Simulation summary

* tetragonal CuLaOS (P4/nmm), structure relaxed at the r²SCAN level: mBJ theoretical minimum direct band gap 1.93 eV; vs observed: band gap 3.14 eV (tetragonal layered CuLaOS-type, powder, optical absorption edge)
* TlCuMnCl6 (C2): r2SCAN+U+rVV10 theoretical minimum direct band gap 0.54 eV, theoretical SOC-corrected band gap 0.43 eV
* orthorhombic Hg2MgS3 (Imm2): HSE06 hybrid DFT theoretical minimum direct band gap 1.54 eV, theoretical SOC-corrected band gap 1.53 eV, theoretical smallest same-k valence-to-conduction gap with SOC 1.53 eV
* monoclinic Cl6O2PSb (P2_1/c): HSE06 hybrid DFT theoretical minimum direct band gap 3.75 eV, theoretical SOC-corrected band gap 3.76 eV, theoretical smallest same-k valence-to-conduction gap with SOC 3.76 eV
* orthorhombic Ag2BiO3 (Pnn2): HSE06 hybrid DFT theoretical minimum direct band gap 1.58 eV, theoretical SOC-corrected band gap 1.52 eV, theoretical smallest same-k valence-to-conduction gap with SOC 1.52 eV; vs observed: band gap 1.25 eV (orthorhombic Pnn2, ceramic, spectroscopic ellipsometry), optical gap 1.25 eV (roughly, at an unstated temperature, by spectroscopic ellipsometry, on a polycrystal)
* trigonal Br6KLiSn (P-31c): r2SCAN+rVV10 theoretical minimum direct band gap 2.45 eV, theoretical SOC-corrected band gap 2.33 eV
* tetragonal CoI5Rb2 (I4mm): HSE06 hybrid DFT theoretical minimum direct band gap 0.18 eV
* monoclinic Br8CaPbSr2 (P2/m): r2SCAN+rVV10 theoretical minimum direct band gap 4.31 eV, theoretical SOC-corrected band gap 3.34 eV